{"formula": "NNb3Ta", "sg": "P2/m, no. 10", "xc": "DFT (r2SCAN)", "calculated band-gap energy [eV]": 0.0}
{"formula": "Mn2Pd3Cu", "sg": "P4/mmm", "xc": "hybrid DFT (HSE06)", "remark": "doubtful: it relaxed to a cell whose proportions differ from the given one's by over 8%", "calculated band-gap energy [eV]": 0.0}
{"formula": "Al3Bi3InP", "sg": "Pmm2, no. 25", "case": "cell parameters taken from InGa3PBi3", "xc": "hybrid DFT (HSE06)", "calculated band-gap energy [eV]": 0.0}
{"formula": "Ce3LaN6Sm2", "sg": "C2/m, no. 12", "xc": "hybrid DFT (HSE06)", "remark": "4f levels left out", "calculated band-gap energy [eV]": 0.0}
{"formula": "IrNb7", "sg": "R-3m, no. 166", "xc": "hybrid DFT (HSE06)", "calculated band-gap energy [eV]": 0.0}
{"formula": "Co4FeNi", "sg": "P3m1, no. 156", "case": "(11-20) slab, slab thickness = 4.9 Å", "xc": "hybrid DFT (HSE06)", "calculated band-gap energy [eV]": 0.0}
{"formula": "CuGdI", "sg": "C2/m, no. 12", "xc": "hybrid DFT (HSE06)", "calculated band-gap energy [eV]": 0.0}
{"formula": "SrCd2P2", "sg": "P-3m1", "xc": "hybrid DFT (HSE06)", "calculated band-gap energy [eV]": 1.5, "experiment": "band gap 1.29 eV (a direct gap, at 298 K, by photoluminescence, on a powder)"}
{"formula": "FH6N2Tl", "sg": "C2/c, no. 15", "xc": "r²SCAN+rVV10", "calculated band-gap energy [eV]": 3.5}
{"formula": "Ba16Hf7RuO32", "sg": "P4/mmm", "xc": "PBE0", "calculated band-gap energy [eV]": 3.1}
{"formula": "C6Cr23", "sg": "Fm-3m, no. 225", "xc": "hybrid DFT (HSE06)", "calculated band-gap energy [eV]": 0.0, "experiment": "band gap 0 eV (metallic, no gap)"}
{"formula": "FeNb6W", "sg": "Amm2, no. 38", "xc": "DFT (r2SCAN)", "calculated band-gap energy [eV]": 0.0}
{"formula": "LaEuBr4", "sg": "C2/c", "xc": "r²SCAN+rVV10", "calculated band-gap energy [eV]": 0.0}
{"formula": "GaHg2NaO4", "sg": "I-42m, no. 121", "xc": "DFT (r2SCAN)", "calculated band-gap energy [eV]": 0.3}
{"formula": "Cl9CsMn4", "sg": "I41/a, no. 88", "xc": "hybrid DFT (HSE06)", "calculated band-gap energy [eV]": 5.3}
{"formula": "C10H12O2S4W", "sg": "P-1, no. 2", "xc": "hybrid DFT (HSE06)", "calculated band-gap energy [eV]": 1.9}